* As₃Cd₅ClO₁₂ (space group P6₃/m, no. 176): r2SCAN electron effective mass in the ab plane 0.29 mₑ, electron effective mass along the c axis 0.30 mₑ
* Ag₂GaInSe₂Te₂ (space group C2, no. 5): r2SCAN mass density 5.76 g/cm3, E_compound − E_competing phases 24 meV atom⁻¹, cohesive energy of the solid 3.00 eV/atom
* Hg₂Se₄Sn (space group I4̄, no. 82): r2SCAN+rVV10 lattice thermal conductivity along the a axis at room temperature from the Boltzmann transport equation with r2SCAN 1.08 W m-1 K-1, κ_L along b at room temperature (r2SCAN, phonon BTE) 1.08 W m-1 K-1, c-axis lattice thermal conductivity at room temperature from the Boltzmann transport equation with r2SCAN 0.79 W m-1 K-1, phonon mean-free-path at a normalised accumulated thermal conductivity of 0.5 at room temperature (Peierls–Boltzmann equation, r²SCAN) 41.2 nm, Tr(κ_L)/3 of the isotopically pure material at room temperature (BTE, r2SCAN functional) 0.99 W m-1 K-1, four-phonon scattering rate of heat-carrying phonons normalized to their total rate at room temperature (Boltzmann equation, r2SCAN functional) 21.3 %
* high-temperature monoclinic bismuth orthophosphate, Pb-on-Bi substitution (Pb_Bi), in the growth that favours it most: r2SCAN with HSE06 band edges charge-state 0 formation energy (E_F at the VB maximum) 1.24 eV, charge-state -1 formation energy (E_F at the VB maximum) 2.58 eV
* Mg₄N₈NbTa₃ (space group R3̄m, no. 166): r2SCAN unscreened Drude plasma frequency ħω_p 5.23 eV, minimum unscreened ħω_p over polarizations 2.67 eV, lowest plasmon energy 2.13 eV, width of the transparency window above the plasmon 0.37 eV, solar absorptance α_s (opaque) 48 %, visible light transmittance of a 10 nm film 91 %
* Au2CuSn (space group Fm-3m), at 4 GPa: HSE06 density of states within about 0.2 eV of the Fermi energy 0.219 states/eV per atom, average Fermi velocity 11.95 10⁵ m/s
* AgCu₂NaSe₂ (space group P3̄m1, no. 164): PBEsol formation enthalpy -0.33 eV/atom
* Se₂Y₄Zn (space group C2/m, no. 12): r2SCAN+rVV10 CIELAB lightness L* 71, CIE 1976 a* coordinate 1, CIELAB b* 8, chroma C* 9
* lanthanum(III) formate (space group R3m, no. 160): r2SCAN ε_inf 2.91, ε_0 − ε_∞ 4.56, real part of the refractive index 1.71, n_max − n_min 0.018, reflectance in the transparent region below the gap 0.068, electronic part of the polarisability (α_el) 12.9 Å³ per formula unit
* LiMnO₆Pu (space group P3̄1c, no. 163): r2SCAN+U energy separation between the spin-up and spin-down valence band maxima 0.17 eV, opposite-spin conduction band edge above the CBM 0.38 eV
* CuGd₂NaS₄ (space group Cmcm, no. 63): r2SCAN Néel temperature T_N 6.7 K, mean-field transition temperature T_MF 11 K, paramagnetic Curie–Weiss temperature -15 K, magnon band width 0.95 meV, maximum magnon velocity v_max 0.45 km/s, magnon velocity (minimum) 0.12 km/s
* C₈H₁₂NNaO₁₀ (space group P1̄, no. 2): r2SCAN+rVV10 ratio of bulk modulus to shear modulus 2.74, P-wave velocity V_P 4.32 km/s, transverse acoustic velocity 2.14 km/s, mean sound speed 2.40 km/s, Debye temp. 340 K, minimum lattice thermal conductivity κ_min 1.1 W m-1 K-1
* Ti₂AlC (0001) (P6₃/mmc)/ZrSiS (001) (P4/nmm): r2SCAN+rVV10 work of separation 3.00 J/m², d_min (film–substrate) 2.33 Å, ΔΦ (film relative to the substrate) -0.02 eV
* BeHgS₂ (space group I4̄2d, no. 122): LDA E − E(P4̄m2) -53.54 meV atom⁻¹
* Sb₂Zn (space group P4₃2₁2, no. 96): r2SCAN+rVV10 E_hull 10 meV atom⁻¹, cohesive energy of the solid 2.47 eV/atom, mass density 5.58 g/cm3, formation energy with SOC -0.046 eV/atom
* PrMgGa (space group P-62m): r2SCAN CIELAB lightness L* 82, CIE 1976 a* coordinate -3, CIELAB b* 7, chroma C* 8
* Bi₂FeO₆Ti (space group Pm, no. 6): HSE06 largest unsigned sphere-projected magnetic moment among iron sites 3.27 μB
* BSi₂Ti₆ (space group P6̄2m, no. 189): r2SCAN reflectivity (450 nm) 42 %, reflectivity (550 nm) 43 %, reflectivity (633 nm) 61 %, reflectivity (650 nm) 61 %
* AlC₂Hf₄In (space group P6̄m2, no. 187): r2SCAN NN Hf–C separation 2.25 Å, NN Hf–Al separation 3.00 Å, NN Hf–In separation 3.13 Å
* alpha-Na3PO4 (space group P-421c): r2SCAN upper limit of the phonon spectrum 1112 cm^-1, frequency of the highest longitudinal optical (LO) mode at the Γ point 1112 cm^-1, average phonon frequency 391 cm^-1, Debye temperature θ_D from the average phonon frequency 749 K, max. phononic bandgap width 338 cm^-1, zero-point energy 72.6 meV atom⁻¹
* BGGS (space group P1, no. 1): r2SCAN hole effective mass m_h* at 23° from the b* axis 0.90 mₑ, m_h* at 21° from [11̄1] 2.7 mₑ, m_h* at 17° from [101̄] 3.8 mₑ
* InCuSe2 (space group R-3m), on the lattice of YCuSe2: rev-vdW-DF2 (remark: without LO-TO splitting) highest Γ-point phonon frequency 271 cm^-1 [lab value: unstrained InCuSe2 (I-42d): highest zone-centre phonon = 212 cm⁻¹ (unpolarised far-infrared reflectivity)]
* CdMg₄S₅ (space group I4̄m2, no. 119), (001)-oriented surface, top layer half a plane of Cd, then S: r2SCAN surface energy 0.72 J/m²
* Ga₂I₈Ti (space group C2/m, no. 12): r2SCAN+U+rVV10 mean Ti spin moment together with the spin it induces in its surroundings 2 μB
* Ag₂HPSe₄ (space group P1, no. 1): r2SCAN shifted to the HSE06 gap n_∞ 2.63, ε_inf 6.90, index of refraction at 589 nm 2.95, long-wavelength refractive-index anisotropy 0.102, birefringence at 589 nm 0.206, direct-transition absorption onset at α = 1 × 10⁴ cm⁻¹ 2.38 eV
* Hg₀.₆₈₇₅Zn₀.₃₁₂₅Se/MgS₀.₆₂₅Te₀.₃₇₅ (substrate: InP(001)): HSE06+SOC conduction-band offset (second layer minus the first layer) 2.122 eV, valence-band offset (first layer minus the second layer) 0.258 eV, calculated band gap of the first layer 0.352 eV, calculated band gap of the second layer 2.732 eV
* ScNi4In (space group F-43m), (210) surface, no spin: r2SCAN surface energy 2.01 J/m²
* NbCrP (space group Pnma): r2SCAN mean Bader charge on niobium atoms 1.07 e, mean Bader charge on chromium atoms 0.54 e, mean Bader charge on phosphorus atoms -1.61 e
* FePt2Zn (space group I4/mmm): r2SCAN unscreened Drude plasma frequency ħω_p 5.72 eV, minimum unscreened ħω_p over polarizations 5.16 eV, solar absorptance α_s (opaque) 41 %, visible light transmittance of a 10 nm film 19 %, hyperbolic bandwidth 0.00 eV, avg. Im ε_inter for λ from 800 to 2500 nm 23
* Sr2MgRh4Bi3 (space group P-4m2): r2SCAN CIELAB lightness L* 78, CIE 1976 a* coordinate 1, CIELAB b* 7, chroma C* 7
* TiAl₀.₂₅Ga₀.₇₅ (space group P4/mmm, no. 123), random-alloy phase: r2SCAN formation enthalpy -0.51 eV/atom
* Ti4Fe2IrRh (space group P4/mmm), 1 + 1 superlattice: PBEsol mass density 9.125 g/cm3, ⟨d_NN⟩ 2.604 Å, cell parameter a 4.258 Å, unit-cell parameter c 6.004 Å, mean separation ⟨d⟩ between iridium and its 8 closest neighbors 2.606 Å, mean separation ⟨d⟩ between rhodium and its 8 closest neighbors 2.604 Å